Calculated properties

formula	space group	case	method	remark	result	observed
monoclinic Fe₂O(PO₄)	C2/c	-	HSE	-	maximum absolute local magnetic moment on Fe (atomic-sphere integration) 3.97 μ_B	Fe2O(PO4) (Pnma): ordered moment = 4.22 μB (for Fe, the larger of two iron sites, at 12.1 K)
Ba2LaTaO6	P21/c	-	r2SCAN shifted to the HSE06 gap	-	optical absorption edge at 1 μm⁻¹ (direct transitions only) 5.41 eV; calculated E_onset − Eg 0.30 eV; optical absorption edge at 10 μm⁻¹ (direct transitions only) 5.94 eV; 589 nm absorption coefficient due to k-conserving transitions 0.00 per μm; limiting efficiency of a 0.5-micrometre-thick solar cell based on the direct absorption spectrum 0.0 %	-
triclinic Lu₄Hf₃O₁₂	P1̄	(100) face, t_film = 12.0 Å	HSE	-	calculated band gap 5.0 eV	-
orthorhombic MoGe₂	-	300 K	r²SCAN	metallic, and in good metals electrons carry most of the heat; the lattice part leaves out scattering by electrons, so may be too high	intragrain lattice thermal conductivity along a for a grain size of 100 nm 9.9 W/m-K; lattice thermal conductivity along the b axis within a single 100 nm grain 11 W/m-K; lattice thermal conductivity along the c axis within a single 100 nm grain 8.9 W/m-K	-
rhombohedral La₂Ge₂S	R3̄m	-	r2SCAN+SOC	-	ΔHf -1.4 eV per atom	-
amorphous silicon boron aluminum yttrium oxynitride (B/(Si+B+Al+Y) = 0.21, Al/(Si+B+Al+Y) = 0.16, Y/(Si+B+Al+Y) = 0.09, N/(N+O) = 0.47)	-	-	r2SCAN+rVV10	a learned potential made the glass	high-frequency dielectric constant ε∞ 3.26; zero-frequency dielectric constant 7.99	-
rhombohedral Sc₂RhZn₃	R3̄m	-	r²SCAN	-	optical dielectric constant (real part, 633 nm) -4.1; dielectric loss factor ε″ at 633 nm wavelength 18	-
Ca3ZnO	R-3m	Al substituting for Zn, 1 in 7	r²SCAN	-	average DOS within approximately ±0.4 eV of the Fermi level 0.534 states/eV per atom	-
tetragonal Fe₂CoPdPt₄	P4mm	-	r²SCAN	-	Vzz(Co) -5.99 ×10²¹ V/m²; EFG asymmetry parameter η at the Co site 0.00; magnitude of e²qQ/h at the Co site 60.8 MHz; Co NQR frequency ν_NQR (highest line) 13.0 MHz; Vzz(Pd) -0.51 ×10²¹ V/m²; EFG asymmetry parameter η at the Pd site 0.00	-
rhombohedral Hf₂V₃Ni	R3̄m	in the unit cell of Ta₂V₃Ni	WC	-	average DOS within approximately ±0.2 eV of the Fermi level 0.946 states/eV per atom	-
hexagonal Sc₆RuTe₂	P6̄2m	-	r²SCAN	-	ε2 at 0.5 eV excluding the intraband (Drude) term 63; ε2 at 0.75 eV excluding the intraband (Drude) term 39; ε2 at 1 eV excluding the intraband (Drude) term 31; ε2 at 1.25 eV excluding the intraband (Drude) term 26; ε2 at 1.5 eV excluding the intraband (Drude) term 23; ε2 at 2 eV excluding the intraband (Drude) term 13	-
Y2Cu2O2TeSe	P4mm	holes	r2SCAN + SOC	-	thermopower at 900 K for a doping level of 1e+18 cm⁻³ 732 μV K⁻¹; thermopower at 900 K for a doping level of 1e+19 cm⁻³ 535 μV K⁻¹; thermopower at 900 K for a doping level of 1e+20 cm⁻³ 341 μV K⁻¹; thermopower at 900 K for a doping level of 1e+21 cm⁻³ 161 μV K⁻¹	-
hexagonal La₂O₃	P3̄m1	Sr-N pair (Sr_{La}–N_{O})	PBE0	-	trap level Et − Ev (−/2−) 2.92 eV	-
Eu2SeI2	R-3m	-	r2SCAN+rVV10	-	net magnetization 0.90 T	-
hexagonal SrCo₃Ga₂	P6/mmm	-	r²SCAN	-	hyperbolic bandwidth 0.00 eV; average interband ε₂ between 800 and 2500 nm 32	-
orthorhombic Sr₂SnSe₅	P2₁2₁2	-	r2SCAN+rVV10 shifted to the HSE06 gap	-	refractive index in the long-wavelength limit 2.77; electronic part of the relative permittivity (εel) 7.66; index of refraction at 589 nm 3.40; double refraction at long wavelengths 0.130; birefringence Δn at 589 nm 0.160; optical absorption edge at 1 μm⁻¹ (direct transitions only) 1.97 eV	-
full-Heusler Co₂MnAl	-	-	r²SCAN	-	magnetic moment per atom 1.0 μB per atom	saturation moment per atom = 0.99 μB (polycrystal, 5 K, SQUID magnetometry)
aluminum impurity on the Si site at an abrupt Si(111)/SiO₂ interface	-	incorporated dose: 1.95x10^14 at/cm2	r²SCAN	a nearly equal site gives another shift; energies inside the insulator are largely the cost of charging the slab; a lone dopant may differ; an idealized interface; this method failed its lab check	total energy with the impurity replacing Si in the interior of Si minus that with it at the main interface site 0.81 eV; substitutional dopant energy in the sixth silicon atomic layer from the interface, referenced to the primary interface site 0.75 eV; site energy when replacing a host atom in the third silicon atomic layer, with the main interface site taken as zero 0.53 eV; energy on the substitutional site in the first atomic layer of Si relative to the main interface site 0.06 eV; substitutional site energy on the Si site at the interface, relative to the main interface site 0.00 eV; energy at the Si site in bulk SiO₂ relative to the main interface site 1.97 eV	-
hexagonal MgCo₆Si₆	P6/mmm	-	r²SCAN	-	shear modulus G 132 GPa; Young's modulus E 325 GPa	-
tetragonal Pb₂KCuS₂F₂	P4̄m2	-	r²SCAN	doubtful	orientationally averaged effective hole mass (harmonic average) 1.313 mₑ	-
monoclinic ordered Ga₀.₂₅Al₀.₇₅N	Pm	-	r²SCAN	-	elastic constant C11 398 GPa; elastic constant C12 102 GPa; elastic constant C13 102 GPa; elastic constant C22 397 GPa; elastic constant C23 138 GPa; elastic constant C33 395 GPa	-
rhombohedral Sc₆UO₁₂	R3̄	-	r²SCAN	-	energy above hull (E_hull) 7 meV per atom; energy of cohesion 7.09 eV per atom; mass density 5.14 g/cm^3; energy of formation including the spin-orbit interaction -3.754 eV per atom	-
Pd3Pt2Ag	P4/mmm	-	r²SCAN	-	mean atoms-in-molecules (AIM) charge on Pd 0.05 e; mean atoms-in-molecules (AIM) charge on Pt -0.13 e; mean atoms-in-molecules (AIM) charge on Ag 0.12 e	-
rhombohedral Sb₄Al₃P₆As	R3m	-	GGA-PBEsol	-	average volume per atom 27 Å3/atom	-